First-principles data

compound  symmetry  system  method  remark  result  experimental value
ScMgRh  I4mm, no. 107  -  r²SCAN  -  interband ε2 (3 eV) 14; interband ε2 (5 eV) 8.5  -
K3AuH2  P2_1/m, no. 11  -  r²SCAN+rVV10 shifted to the HSE06 gap  -  refractive index at long wavelengths 1.96; electronic permittivity 3.84; refractive index at 589 nm 2.14; birefringence at long wavelengths 0.096; birefringence at 589 nm 0.196; Abbe number 5.8  -
C11H9NO4  P21  -  r²SCAN+rVV10  -  distance to the next valence band 0.00 eV  -
aluminum selenide (Al2Se3)  Pna2_1, no. 33  -  PBEsol  -  volume 21.5 Å³/atom  Al2Se3 (Cc): volume 24.63 Å³/atom (diffraction)
NiCuTe  P4/nmm, no. 129  (001) surface plane, 11.5 Å thick film  r²SCAN  -  mean distance to the nearest neighbour 2.528 Å; distance between the film's outermost nuclei 9.175 Å; shortest distance between two atoms 2.468 Å  -
VRu  P2/m  -  r²SCAN  -  largest spin moment within a sphere 0.64 μB  -
Hg2SeTe  P3m1  at 0.5 GPa  Stillinger-Weber (force field)  without LO-TO splitting  highest zone-center phonon frequency 211 cm-1  -
Ca3TaO6  R-3, no. 148  -  r²SCAN  -  plasma frequency 0.89 eV; rms Fermi velocity 0.72 ×10⁵ m/s; resistivity times mean free path 46.2 ×10⁻¹⁶ Ω m²; lowest plasma frequency 0.78 eV; highest plasma frequency 0.95 eV; resistivity times mean free path along best axis 41.8 ×10⁻¹⁶ Ω m²  -
valentinite (antimony trioxide)  -  -  HSE06  -  calculated band gap 3.19 eV  optical gap 3.32 eV (taking the transition as direct, at an unstated temperature, by diffuse reflectance, on a powder)
Mo5Se9Te  Cm  sheet, 2 layers  MACE-MPA-0+D3(BJ) (machine-learned potential)  -  cleavage energy 0.52 J/m2  -
WHf2O6  C2, no. 5  -  HSE06  -  calculated band gap 1.91 eV  -
Ba2SrCaTe4  P2/m, no. 10  conduction electrons  r²SCAN with spin–orbit coupling  -  Seebeck coefficient at 300 K (doping 1e+18 per cm³) -483 μV/K; Seebeck coefficient at 300 K (doping 1e+19 per cm³) -289 μV/K; Seebeck coefficient at 300 K (doping 1e+20 per cm³) -120 μV/K; Seebeck coefficient at 300 K (doping 1e+21 per cm³) -31 μV/K  -
BaH2TeO2F4  Pmn2_1, no. 31  (010) surface plane, terminated by 2 O over 2 H, from the bulk band edges  HSE06  -  surface ionization energy 7.79 eV  -
L12 trinickel silicide  -  -  LDA  -  formation energy -0.55 eV/atom  formation enthalpy -35.5 kcal/mol (298 K)
ZrTiSe4  P2/m  -  RPA@r²SCAN  -  formation energy -1.33 eV/atom  -
BaBi2O4  C2/m, no. 12  -  r²SCAN+rVV10  -  rms displacement along one axis at 0 K (Ba) 0.039 Å; rms displacement along one axis at 0 K (Bi) 0.033 Å; rms displacement along one axis at 0 K (O) 0.065 Å  -